Calculated properties

r2SCAN gives WC-type RuB a dω/dP of the highest-frequency phonon of 2.9 cm-1/GPa, a γ_i of the highest-frequency mode of 1.70, a min. Grüneisen γ (modes ≥ 50 cm-1) of 1.7 and a bulk modulus (K) of 322 GPa. As measured, it has a bulk modulus of 261 GPa (powder).

r2SCAN predicts that Co3S4 [Fd-3m] has a dω/dP of the highest-frequency phonon of 2.9 cm-1/GPa, a γ_i of the highest-frequency mode of 0.80, a min. Grüneisen γ (modes ≥ 50 cm-1) of -0.2 and a bulk modulus (K) of 107 GPa.

r²SCAN+rVV10 predicts that monoclinic SeS [C2, no. 5] has a dω/dP of the highest-frequency phonon of 3.6 cm-1/GPa, a γ_i of the highest-frequency mode of 0.08, a min. Grüneisen γ (modes ≥ 50 cm-1) of -0.11 and a bulk modulus (K) of 13 GPa.

r2SCAN predicts that A15 RhV3 has a dω/dP of the highest-frequency phonon of 2.5 cm-1/GPa, a γ_i of the highest-frequency mode of 1.70, a min. Grüneisen γ (modes ≥ 50 cm-1) of 0.9 and a bulk modulus (K) of 233 GPa.

r2SCAN predicts that orthorhombic In6Ba4O13 [Iba2, no. 45] has a dω/dP of the highest-frequency phonon of 10.4 cm-1/GPa, a γ_i of the highest-frequency mode of 1.63, a min. Grüneisen γ (modes ≥ 50 cm-1) of 0.2 and a bulk modulus (K) of 114 GPa.

r2SCAN predicts that tetragonal FeSi2 [P4/mmm, no. 123] has a dω/dP of the highest-frequency phonon of 4.3 cm-1/GPa, a γ_i of the highest-frequency mode of 1.49, a min. Grüneisen γ (modes ≥ 50 cm-1) of 1.03 and a bulk modulus (K) of 193 GPa. When FeSi2 (P4/mmm) is measured, the bulk modulus is 182 GPa (α).

r2SCAN predicts that hexagonal Ru7B3 [P63mc, no. 186] has a dω/dP of the highest-frequency phonon of 2.8 cm-1/GPa, a γ_i of the highest-frequency mode of 1.36, a min. Grüneisen γ (modes ≥ 50 cm-1) of 1.2 and a bulk modulus (K) of 312 GPa.

r2SCAN gives orthorhombic V3CP [Cmcm, no. 63] a dω/dP of the highest-frequency phonon of 3.7 cm-1/GPa, a γ_i of the highest-frequency mode of 1.14, a min. Grüneisen γ (modes ≥ 50 cm-1) of 0.66 and a bulk modulus (K) of 233 GPa.

r2SCAN predicts that tetragonal RhTi2 [I4/mmm, no. 139] has a dω/dP of the highest-frequency phonon of 2.9 cm-1/GPa, a γ_i of the highest-frequency mode of 1.44, a min. Grüneisen γ (modes ≥ 50 cm-1) of 1.44 and a bulk modulus (K) of 173 GPa.

r²SCAN+rVV10 gives stibioclaudetite (SbAsO3) [P21/c] a dω/dP of the highest-frequency phonon of 1.5 cm-1/GPa, a γ_i of the highest-frequency mode of 0.04, a min. Grüneisen γ (modes ≥ 50 cm-1) of -0.24 and a bulk modulus (K) of 24 GPa.

r2SCAN gives trigonal Sn2TiBa3O9 [P-3m1, no. 164] a dω/dP of the highest-frequency phonon of 7.8 cm-1/GPa, a γ_i of the highest-frequency mode of 1.72, a min. Grüneisen γ (modes ≥ 50 cm-1) of 0.63 and a bulk modulus (K) of 166 GPa.

r2SCAN predicts that Ba2YAuO6 [Fm-3m] has a dω/dP of the highest-frequency phonon of 8.0 cm-1/GPa, a γ_i of the highest-frequency mode of 1.55, a min. Grüneisen γ (modes ≥ 50 cm-1) of 0.0 and a bulk modulus (K) of 142 GPa.

r2SCAN gives tetragonal AlZn2CuS4 [I-42m, no. 121] a dω/dP of the highest-frequency phonon of 7.1 cm-1/GPa, a γ_i of the highest-frequency mode of 1.35, a min. Grüneisen γ (modes ≥ 50 cm-1) of -0.1 and a bulk modulus (K) of 83 GPa.

r2SCAN gives Nb3Rh [Pm-3n] a dω/dP of the highest-frequency phonon of 0.7 cm-1/GPa, a γ_i of the highest-frequency mode of 0.48, a min. Grüneisen γ (modes ≥ 50 cm-1) of 0.48 and a bulk modulus (K) of 213 GPa.

r2SCAN predicts that orthorhombic TiLa2O5 has a dω/dP of the highest-frequency phonon of 4.0 cm-1/GPa, a γ_i of the highest-frequency mode of 0.59, a min. Grüneisen γ (modes ≥ 50 cm-1) of -1.6 and a bulk modulus (K) of 123 GPa.

r²SCAN+rVV10 predicts that monoclinic CdMg2Te3 [Cc, no. 9] has a dω/dP of the highest-frequency phonon of 9.2 cm-1/GPa, a γ_i of the highest-frequency mode of 1.36, a min. Grüneisen γ (modes ≥ 50 cm-1) of -1.6 and a bulk modulus (K) of 40 GPa.